According to r2SCAN+U, monoclinic CaMoO3 (space group P2_1/c, No. 14) has a mean coefficient of linear thermal expansion at 1000 K of 9.4 ppm/K.

At the r2SCAN level, CaNb2O6 (space group Pbcn) shows a mean coefficient of linear thermal expansion at 1000 K of 10.2 ppm/K.

According to r2SCAN, Heusler GeMnRu2 has a mean coefficient of linear thermal expansion at 100 K of 4.9 ppm/K, a mean coefficient of linear thermal expansion at 200 K of 7.7 ppm/K, a mean coefficient of linear thermal expansion at 300 K of 8.4 ppm/K, a mean coefficient of linear thermal expansion at 400 K of 8.7 ppm/K, a mean coefficient of linear thermal expansion at 500 K of 8.9 ppm/K and a mean coefficient of linear thermal expansion at 700 K of 9.1 ppm/K.

Experimentally, AlAs (sphalerite, F-43m) has a linear thermal expansion coefficient of 5.2 10⁻⁶/K (300 to 1100 K, mean, from lattice parameter data). According to r2SCAN, NiAs-type AlAs (space group P63/mmc) has a mean coefficient of linear thermal expansion at 100 K of 8.9 ppm/K, a mean coefficient of linear thermal expansion at 200 K of 13.6 ppm/K, a mean coefficient of linear thermal expansion at 300 K of 15.0 ppm/K, a mean coefficient of linear thermal expansion at 400 K of 15.5 ppm/K, a mean coefficient of linear thermal expansion at 500 K of 15.8 ppm/K and a mean coefficient of linear thermal expansion at 700 K of 16.0 ppm/K.

Experimentally, CuGe2P3 (alloy, F-43m) has a linear thermal expansion coefficient of 8.2 10⁻⁶/K (297 to 1103 K, X-ray powder photographs). At the r2SCAN level, orthorhombic CuGe2P3 (space group Imm2, No. 44) shows a mean coefficient of linear thermal expansion at 100 K of 2.4 ppm/K, a mean coefficient of linear thermal expansion at 200 K of 5.7 ppm/K, a mean coefficient of linear thermal expansion at 300 K of 7.1 ppm/K, a mean coefficient of linear thermal expansion at 400 K of 7.6 ppm/K, a mean coefficient of linear thermal expansion at 500 K of 7.9 ppm/K and a mean coefficient of linear thermal expansion at 700 K of 8.2 ppm/K.

Experiment gives Cu2GeS3 (cubic, F-43m) a linear thermal expansion coefficient of 7.2 10⁻⁶/K (300 K, high-temperature allotrope). According to r2SCAN, orthorhombic Cu2GeS3 (space group Imm2, No. 44) has a mean coefficient of linear thermal expansion at 100 K of 5.6 ppm/K, a mean coefficient of linear thermal expansion at 200 K of 10.2 ppm/K, a mean coefficient of linear thermal expansion at 300 K of 11.7 ppm/K, a mean coefficient of linear thermal expansion at 400 K of 12.4 ppm/K, a mean coefficient of linear thermal expansion at 500 K of 12.7 ppm/K and a mean coefficient of linear thermal expansion at 700 K of 13.1 ppm/K.

According to r2SCAN, Ca2HfO4 (space group Pbam) has a mean coefficient of linear thermal expansion at 1000 K of 11.6 ppm/K and a mean coefficient of linear thermal expansion at 1300 K of 11.7 ppm/K.

According to r2SCAN, tetragonal In2MgO4 (space group P4_122, No. 91) has a mean coefficient of linear thermal expansion at 1000 K of 8.3 ppm/K and a mean coefficient of linear thermal expansion at 1300 K of 8.4 ppm/K.

According to r2SCAN, tetragonal PdSn3Sr (space group I4mm, No. 107) has a mean coefficient of linear thermal expansion at 100 K of 12.0 ppm/K, a mean coefficient of linear thermal expansion at 200 K of 14.2 ppm/K, a mean coefficient of linear thermal expansion at 300 K of 14.7 ppm/K, a mean coefficient of linear thermal expansion at 400 K of 14.9 ppm/K, a mean coefficient of linear thermal expansion at 500 K of 15.1 ppm/K and a mean coefficient of linear thermal expansion at 700 K of 15.2 ppm/K.

At the r2SCAN level, Cu3Au-type MnPt3 shows a mean coefficient of linear thermal expansion at 1000 K of 10.6 ppm/K and a mean coefficient of linear thermal expansion at 1300 K of 10.8 ppm/K.

According to r2SCAN, orthorhombic B4Mg (space group Pnma, No. 62) has a mean coefficient of linear thermal expansion at 100 K of 1.8 ppm/K, a mean coefficient of linear thermal expansion at 200 K of 3.9 ppm/K, a mean coefficient of linear thermal expansion at 300 K of 5.7 ppm/K, a mean coefficient of linear thermal expansion at 400 K of 7.0 ppm/K, a mean coefficient of linear thermal expansion at 500 K of 7.8 ppm/K and a mean coefficient of linear thermal expansion at 700 K of 8.8 ppm/K.

At the r2SCAN level, hexagonal B2Hf shows a mean coefficient of linear thermal expansion at 1000 K of 7.3 ppm/K and a mean coefficient of linear thermal expansion at 1300 K of 7.4 ppm/K.

According to r2SCAN, stannite Cu2CdGeSe4 (space group I-42m) has a mean coefficient of linear thermal expansion at 100 K of 5.5 ppm/K, a mean coefficient of linear thermal expansion at 200 K of 8.8 ppm/K, a mean coefficient of linear thermal expansion at 300 K of 9.6 ppm/K, a mean coefficient of linear thermal expansion at 400 K of 9.9 ppm/K, a mean coefficient of linear thermal expansion at 500 K of 10.1 ppm/K and a mean coefficient of linear thermal expansion at 700 K of 10.2 ppm/K.

At the r2SCAN level, hexagonal AsSc2Te (space group P6_3/mmc, No. 194) shows a mean coefficient of linear thermal expansion at 100 K of 7.0 ppm/K, a mean coefficient of linear thermal expansion at 200 K of 10.3 ppm/K, a mean coefficient of linear thermal expansion at 300 K of 11.2 ppm/K, a mean coefficient of linear thermal expansion at 400 K of 11.6 ppm/K, a mean coefficient of linear thermal expansion at 500 K of 11.8 ppm/K and a mean coefficient of linear thermal expansion at 700 K of 12.0 ppm/K.

At the r2SCAN level, hexagonal BCLi (space group P6_3/mmc, No. 194) shows a mean coefficient of linear thermal expansion at 100 K of 2.1 ppm/K, a mean coefficient of linear thermal expansion at 200 K of 6.7 ppm/K, a mean coefficient of linear thermal expansion at 300 K of 9.4 ppm/K, a mean coefficient of linear thermal expansion at 400 K of 11.0 ppm/K, a mean coefficient of linear thermal expansion at 500 K of 12.0 ppm/K and a mean coefficient of linear thermal expansion at 700 K of 13.1 ppm/K.